Task: estimate the r2SCAN result for the (100) surface of MgAuZn2 (#139) (4.0 Å thick film).
Answer: calculated electronic band gap 0.0 eV

Task: estimate the HSE06 result for SrCa2Sb2 (#164).
Answer: calculated electronic band gap 1.7 eV

Q: What does HSE06 give for Li3NiOF3 (P4/mmm)?
A: The calculated electronic band gap is 4.6 eV.

Task: estimate the sX-LDA result for Mg2Ga2S5 (#164) (+2% equibiaxial strain in (0001)).
Answer: calculated electronic band gap 1.8 eV

Q: What does HSE06 give for VO(HPO4)·4H2O (P-1)?
A: The calculated electronic band gap is 4.0 eV.

Q: What does sX-LDA give for CdZn5S3Te3 (P3m1) (on the lattice of MgZn5S3Te3)?
A: The calculated electronic band gap is 0.3 eV.

Task: estimate the HSE06 result for a (100)-oriented film of Rb2NbO3F (thickness of about 10 Å, with substitution of the outermost Rb by K).
Answer: calculated electronic band gap 2.1 eV

Q: What does r2SCAN give for LaYCo2 (#26)?
A: The calculated electronic band gap is 0.0 eV.

Q: What does PBEsol+DMFT give for VSn2TaTe8 (#10)?
A: The calculated electronic band gap is 0.0 eV.

Task: estimate the rev-vdW-DF2 result for SbTe5 (#10).
Answer: calculated electronic band gap 0.0 eV

Task: estimate the BEEF-vdW result for VAg8 (#139) (nonmagnetic calculation).
Answer: calculated electronic band gap 0.0 eV

Q: What does PBE0 give for MgSiO3 post-perovskite?
A: The calculated electronic band gap is 7.8 eV.
As measured, MgSiO3 (enstatite, Pbca) has a band gap of 8.8 eV (300 K, normal-incidence specular reflectance).

Task: estimate the HSE06 result for HgAlSe2 (#140).
Answer: calculated electronic band gap 0.0 eV

Q: What does LDA give for hydroxyl topaz (Al2SiO4(OH)2) (#62)?
A: The calculated electronic band gap is 5.6 eV.

Task: estimate the r2SCAN result for cotunnite HfO2 (#62).
Answer: calculated electronic band gap 4.0 eV
In experiments on HfO2 (monoclinic, P21/c), the band gap is 5.8 eV.

Task: estimate the HSE06 result for As4S5 (#4).
Answer: calculated electronic band gap 2.5 eV

Task: estimate the HSE06 result for NbP (#109).
Answer: calculated electronic band gap 0.0 eV
In experiments on it, the band gap is 0 eV (a metal, no gap).

Q: What does HSE06 give for YNb2O5N (#1)?
A: The calculated electronic band gap is 3.9 eV.

Task: estimate the HISS result for Ba3P2O8 (#166).
Answer: calculated electronic band gap 7.9 eV

Task: estimate the HSE06 result for ordered MnTe0.75Se0.25 (#187).
Answer: calculated electronic band gap 1.5 eV

Q: What does r2SCAN+rVV10 give for C7H5NO5Pb (#14)?
A: The calculated electronic band gap is 2.7 eV.

Q: What does r2SCAN+rVV10 give for Mo3Se2S4 (#187)?
A: The calculated electronic band gap is 0.9 eV.

Task: estimate the r2SCAN result for phenacite (Be2SiO4).
Answer: calculated electronic band gap 6.7 eV
In the lab, Be2SiO4 (R-3) shows a band gap of 8.5 eV (single crystal, 300 K, estimate from VUV reflection and luminescence excitation spectra).

Q: What does r2SCAN give for MgCoPtIn (P4/mmm) (1 + 1 superlattice)?
A: The calculated electronic band gap is 0.0 eV.